Calculations on PbIn2Zr2S4 in P-3m1 with GGA-PBEsol yield an E_form of -1.0 eV/atom.

With r²SCAN+rVV10, we obtain for CsZnPdF₅ in Imma a crystal density of 5.22 g/cm3, a decomposition energy (negative if stable) of 11 meV per atom and a crystal binding energy relative to isolated atoms of 3.76 eV/atom.

Calculations on K₂Cu₃ScO₆ in R-3m (double counting: following, kelvin: 600) with PBEsol+DMFT at 600 K, paramagnetic yield a DMFT-calculated electronic gap of the paramagnet of 0.0 eV, an effective mass enhancement from dynamical mean-field theory of 2.5, a linear specific-heat coefficient γ (DMFT, per f.u.) of 50.8 mJ/(mol K²), a DMFT long-time local moment along one axis in the paramagnetic state, maximum over sites of 0.5 μB and a max. local √⟨m_z²⟩ (DMFT) of 0.89 μB.

Calculations on CuS₂ in P-3 with r²SCAN yield a crystal density of 3.92 g/cm3, a decomposition energy (negative if stable) of 121 meV per atom, a crystal binding energy relative to isolated atoms of 3.34 eV/atom and a total density of states (TDOS) at EF of 0.35 per eV per atom. When CuS2 (pyrite type, Pa-3) is measured, the density is 4.24 g/cm³.

With HSE, we obtain for PdAl2S4 in I4/m a computed bandgap of 2.9 eV.

Calculations on C in Fd-3m (at 10 GPa) with non-SCC DFTB (tight binding) yield a computed bandgap of 7.9 eV. In the lab, C (diamond, Fd-3m) shows a band gap of 5.47 eV (undoped).

With r²SCAN, we obtain for Gd₄Pd₉Sn₃ in Pm-3m a crystal density of 10.48 g/cm3, a decomposition energy (negative if stable) of 97 meV per atom, a crystal binding energy relative to isolated atoms of 4.69 eV/atom and a total density of states (TDOS) at EF of 0.58 per eV per atom.

With r²SCAN+rVV10, we obtain for Ba₂Ge₃Te in Cmcm a V/N of 31 Å³ per atom.

Calculations on NaOH·2H₂O in Cm with r²SCAN+rVV10 yield a crystal density of 1.56 g/cm3, a decomposition energy (negative if stable) of 21 meV per atom and a crystal binding energy relative to isolated atoms of 3.58 eV/atom.

With r²SCAN, we obtain for LuGa₂ in P6/mmm a magnetic moment of 0.0 μ_B/atom.

With r²SCAN, we obtain for MgAgSb in F-43m an intermediate-to-maximum principal plasma frequency ratio of 1.

With r²SCAN linear response, we obtain for AcCuO₃ in Pm-3m a magnon bandwidth from linear-response theory of 457 meV, a linear-response Curie–Weiss temperature ΘCW of -732 K and a spin-wave velocity (linear response) of 167.8 km/s.

Calculations on CaMgO₂ in P4/mmm with GGA-PBEsol yield an ω_max(Γ) of the simulation cell of 498.5 cm-1 and a ΔE_mix vs. Fm-3m CaO and Fm-3m MgO of 146.9 meV per atom.

Calculations on NaAlSiO₄ in P-6 with r²SCAN yield a crystal density of 3.89 g/cm3, a decomposition energy (negative if stable) of 190 meV per atom and a crystal binding energy relative to isolated atoms of 5.74 eV/atom. Experimentally, NaAlSiO4 (nephelite, P63) has a density of 2.61 g/cm³ (specific gravity).

With HSE06@PBE, we obtain for wurtzite ZnO (-0.5% biaxial strain in the (0001) plane) a computed lowest direct bandgap of 2.577 eV. In the lab, unstrained ZnO (P63mc) shows a band gap of 3.4 eV.

With r²SCAN, we obtain for Na₂Ni₃S₄ in Immm a crystal density of 3.94 g/cm3 and a crystal binding energy relative to isolated atoms of 3.82 eV/atom.

Calculations on Pb₃W₂Tc₂O₁₃ in Cm with r²SCAN+U yield a largest local moment of 1.43 μB, a magnetisation μ0M of 0.00 T and an energy of the lowest non-ferromagnetic order relative to the ferromagnetic state of -82 meV per magnetic atom.

Calculations on CuPS4 in C2/c with HSE yield a computed min. direct gap of 1.80 eV.

Calculations on K₂CN₂ in I4/mmm with r²SCAN+rVV10 yield a magnetic moment of 0.0 μ_B/atom.

Calculations on a Li substitutional on Ni (Li(Ni)) (next to 2 Cu and 6 Sn) in Ni₂AuCuSn₄ in P2/m (1 in 8) with GGA-PBEsol yield a unit-cell edge length a of 5.177 angstrom, a cell parameter along the b axis of 4.096 angstrom, a c lattice constant of 7.004 angstrom, an average distance from the dopant site to its 8 nearest neighbors of 2.639 angstrom and a change in average atomic volume of 0.871 %.

With r²SCAN, we obtain for KLaS₂ in R-3m a crystal density of 3.45 g/cm3 and a crystal binding energy relative to isolated atoms of 4.87 eV/atom.

Calculations on RbBa₂Nb₃O₁₀ in P1 with r²SCAN yield a V/N of 15 Å³ per atom.

Calculations on MnHf(BO₃)₂ in R-3 (double counting: following, kelvin: 600) with PBEsol+DMFT at 600 K with no U on the anions yield a magnetic-ion character at the poorer band edge in DMFT, set to 0 if gapless or if a wide band determines the gap of 0.0 %.

With PW91, we obtain for TiRu in R-3m an E_form of -0.4 eV/atom. Experimentally, TiRu (Pm-3m) has a formation enthalpy of -154 kJ/mol (calorimetry).

With r²SCAN+rVV10, we obtain for simple cubic Bi in Pm-3m (no spin) an E_form of 0.1 eV/atom.

With GGA-PBE, we obtain for Mg substituting for In in YInN2 in P4/mmm (1 in 8) a unit-cell edge length a of 3.403 angstrom, a c lattice constant of 4.813 angstrom, an average distance from the dopant site to its 6 nearest neighbors of 2.405 angstrom and a change in average atomic volume of -0.746 %.

With GGA-PBE, we obtain for a (331)-oriented LaRh surface in Fm-3m a specific surface energy of 0.7 J/m^2.

With r²SCAN, we obtain for a (110)-oriented WGa₄ surface in Im-3m a specific surface energy of 1.5 J/m^2.

Calculations on a neutral vacant Al site (Vac(Al)) in ordered Ga₀.₅Al₀.₅N in P3m1 (36-atom cell) with HSE06@PBE yield a computed max. energy gap near EF of 1.949 eV, a computed HOMO-LUMO gap of 0.584 eV, a M_tot per cell of 3 μB and a largest single-site spin moment (m_max) of 0.236 μB.

With PET-OMAD-S (machine-learned potential), we obtain for B4PN3 in Cm an E_form of -0.7 eV/atom.

Calculations on LiCr₅S₈ in C2/m with r²SCAN yield a largest local moment of 3.05 μB and an abs((N_↑ − N_↓)/(N_↑ + N_↓)) at EF of 100 %.

Calculations on AlB2-type TaB₂ in P6/mmm (-3% biaxial strain in the (11-20) plane, other dimensions held) with LDA yield a DOS near EF (about ±0.2 eV) of 0.286 states/eV per atom, a mean Fermi speed of 9.633 10⁵ m/s, a direction-averaged Drude plasma frequency of 9.531 eV and a mean ρ0 × λ over crystal directions of 5.701 10⁻¹⁶ Ω m².